{"formula": "Pr2GeI2", "sg": "P-3m1, No. 164", "xc": "r²SCAN+rVV10", "remark": "4f levels left out", "hull distance [meV atom⁻¹]": 0.0, "theoretical density [g/cm^3]": 5.59, "energy of formation including the spin-orbit interaction [eV per atom]": -1.424}
{"formula": "Mg5CuAg6", "sg": "Immm", "xc": "r2SCAN meta-GGA", "ε1 at 633 nm": -11, "imaginary part of the relative permittivity at 633 nm": 8.4}
{"formula": "MgGa6Al", "sg": "P4/mmm, No. 123", "xc": "PET-OMat-S (machine-learned potential)", "formation energy [eV per atom]": -0.02}
{"formula": "2H β-GaSe", "case": "P63/mmc starting geometry", "xc": "r²SCAN+D3(BJ)", "remark": "without LO-TO splitting", "highest-frequency Γ mode without LO–TO splitting [cm-1]": 314, "lab value": "highest zone-centre phonon = 306.4 cm⁻¹ (hexagonal layered (beta), single crystal, Raman scattering)"}
{"formula": "CoGaGe", "sg": "P4/nmm, No. 129", "xc": "r2SCAN meta-GGA", "magnetic moment per atom [μ_B/atom]": 0.00}
{"formula": "Ni2CuSn", "sg": "Fm-3m", "case": "-1% biaxial strain in the (111) plane", "xc": "r²SCAN+SOC", "density of states N(E) averaged over approximately EF ± 0.2 eV [states/eV per atom]": 0.512, "mean carrier speed at the Fermi energy [10⁵ m/s]": 6.494, "E_strained − E_unstrained [meV atom⁻¹]": 2.641, "mean in-plane normal stress in the tension-positive convention [GPa]": -3.358}
{"formula": "hcp Ca", "sg": "P63/mmc", "xc": "SCAN", "density of states N(E) averaged over approximately EF ± 0.4 eV [states/eV per atom]": 1.300}
{"formula": "Nb2FeSi2", "sg": "C2/m, No. 12", "xc": "HSE06 hybrid DFT", "calculated E_gap [eV]": 0.00}
{"formula": "YSc3(BO3)4", "sg": "P-1, No. 2", "case": "evaluated at temperature T = 300 K", "xc": "r2SCAN meta-GGA", "κL [W/(m·K)]": 7.4, "monoisotopic lattice thermal conductivity [W/(m·K)]": 7.5, "polycrystalline lattice thermal conductivity (100 nm grain size) [W/(m·K)]": 5.5, "thermal diffusivity of the lattice [mm²/s]": 3.0, "ρc_v [MJ/(m³ K)]": 2.51, "mode-heat-capacity-weighted average anharmonic linewidth as a percentage of frequency": 1.6}
{"formula": "LiCa3RuO6", "sg": "R-3c, No. 167", "xc": "r2SCAN meta-GGA", "rms displacement of O along c at 298 K [angstrom]": 0.088, "u_rms,⊥c(O, 298 K) [angstrom]": 0.091}
{"formula": "LiSc3I8", "sg": "R-3m", "xc": "r²SCAN+rVV10", "spontaneous magnetization [T]": 0.057, "DOS spin polarization at EF [%]": 99}
{"formula": "La2O2Te", "sg": "P63/mmc, No. 194", "xc": "r2SCAN meta-GGA", "nearest-neighbour La–O distance [angstrom]": 2.39, "nearest-neighbour La–Te distance [angstrom]": 3.33}